1. 2H-SnS₂, -0.8% uniaxial strain along [11-20]: MGGAC theoretical smallest direct gap 2.799 eV; vs expt.: unstrained SnS2 (P-3m1): smallest direct gap = 2.88 eV (optical measurement)
2. AgGaSiS₄ in I4̄, Ni_Ga: r²SCAN with HSE06 band edges (remark: further charges may be stable) transition level above valence band (+1/0) 0.44 eV, transition level below conduction band (+1/0) 3.12 eV, transition level above valence band (0/-1) 1.28 eV, transition level below conduction band (0/-1) 2.27 eV, transition level above valence band (-1/-2) 3.01 eV, transition level below conduction band (-1/-2) 0.54 eV